DFT results

* AlRu2Ti3 (P4/mmm): vdW-DF-C09 (remark: doubtful: it includes the strain energy of another functional's geometry) formation energy -0.61 eV/atom
* hcp Mg (P63/mmc): r²SCAN resistivity times mean free path, ρλ (in the basal plane) 11.03 10⁻¹⁶ Ω m², resistivity times mean free path, ρλ (along c) 9.910 10⁻¹⁶ Ω m²
* WAgF8 (Pm): r2SCAN+U volume 14.6 Å³/atom
* Pt2MgCa (P4/mmm): r2SCAN, for the best-conducting or the mean polarisation energy of the lowest plasmon for the best-conducting or the mean polarisation 8.24 eV
* GaNi3Li4Ge2 (R-3m): r²SCAN calculated band gap 0.00 eV
* ZrSiC2 (P6_3mc): r²SCAN mean electron effective mass 0.50 m_e
* MgZr (Pm-3m): PET-OMAD, quasi-harmonic to first order, on a structure that the potential relaxed and DFT didn't mean linear thermal expansion at 300 K by a learned potential 13.9 10⁻⁶/K, mean linear thermal expansion from 300 to 1000 K by a learned potential 14.6 10⁻⁶/K, mean Grüneisen parameter at 300 K by a learned potential 1.57, thermal pressure coefficient at 300 K by a learned potential 2.84 MPa/K, thermal expansion along a at 300 K by a learned potential 13.9 10⁻⁶/K, thermal expansion along b at 300 K by a learned potential 13.9 10⁻⁶/K
* Ga4Zn2Ba3 (P-62m): r²SCAN largest atomic moment 0.06 μB, magnetisation 0.01 T, size of the spin polarisation at Fermi level 29 %, lead of parallel spins over the best other order 6 meV per magnetic atom
* BeS (beryllium sulphide) (P6_3mc): rev-vdW-DF2 density 2.37 g/cm³; vs expt.: BeS (cubic, F-43m): density 2.36 g/cm³ (298 K)
* SnZrS3 (Pnma): r2SCAN+rVV10 volume 24.0 Å³/atom; vs expt.: volume 23.63 Å³/atom (295 K, diffraction)
* PdLi5Se (P4/mmm): r²SCAN formation energy -0.68 eV/atom
* δ-hafnium mononitride: GGA-PBE density of states within about 0.2 eV of the Fermi level 0.308 states/eV per atom, mean Fermi velocity 10.86 10⁵ m/s, shear modulus (Hill average) 155.2 GPa, Young's modulus (Hill average) 392.0 GPa, elastic constant C11 584.5 GPa, elastic constant C12 120.3 GPa; vs expt.: shear modulus 202 GPa (cubic), Young's modulus 420 GPa (ceramic, 298 K, stoichiometric, porosity unknown), C11 679 GPa (rock salt), C12 119 GPa (rock salt)